DFT results

Compound  Symmetry  Theory  Remark  Formation energy [eV per atom]  observed
Co4B3  C2/c  r2SCAN  -  -0.2  -
ordered CsLaTe0.5Se1.5  P3m1  SevenNet-l3i5 (machine-learned potential)  -  -1.7  -
stephanite (Ag5SbS4)  -  r2SCAN  -  -0.2  -
WZnBa2S6  Fm-3m  LDA  doubtful: it includes the strain energy of another functional's geometry  -1.2  -
Au5AgAl  P4/mmm  TM  doubtful: it includes the strain energy of another functional's geometry  -0.1  -
In3Na3Se2S4  C2/m  LDA  doubtful: it includes the strain energy of another functional's geometry  -0.9  -
ordered MnS0.2Se0.6Te0.2  R3m  r2SCAN+rVV10  not the ground state; doubtful: it includes the strain energy of another functional's geometry  -0.8  -
Bi2MgO6  C2/m  AM05  -  -1.0  -
SnPuRbI6  P312  r2SCAN+rVV10  -  -1.2  -
PdTi6Ge  Pm-3  r2SCAN  -  -0.4  -
InScFr2F6  Fm-3m  r2SCAN  -  -3.3  -
Mn5Ge2Si  Cmcm  r2SCAN  -  -0.3  -
Zn5Ir  Cmmm  r2SCAN  -  -0.2  -
FeOCl  Pmmn  revPBE  it relaxed far from the starting structure  -1.0  formation enthalpy = -414.2 kJ/mol (powder, 298 K, calorimetry)
GaCoFe4  P3m1  r2SCAN  -  -0.1  -
Cd2TlNaO4  I4/mmm  r2SCAN  -  -1.2  -
IrNiBiO6  P42nm  r2SCAN+U  -  -1.1  -
FeNi3Cu  P21/m  r2SCAN  -  0.0  -
In3Ti2Hf3  P63/mcm  rVV10  doubtful: it includes the strain energy of another functional's geometry  -0.1  -
PtMg2Sr  Cmcm  LAK  doubtful: it includes the strain energy of another functional's geometry  -0.7  -
RuZrLiP  F-43m  PET-OMAD-S (machine-learned potential)  -  -0.6  -
RbCuF5  P4/mmm  r2SCAN  -  -1.9  -
Nb2TaSi2  P4/mbm  LDA  doubtful: it includes the strain energy of another functional's geometry  -0.7  -
AuW3  Pm-3n  r2SCAN+SOC  doubtful: it includes the strain energy of another functional's geometry  0.4  -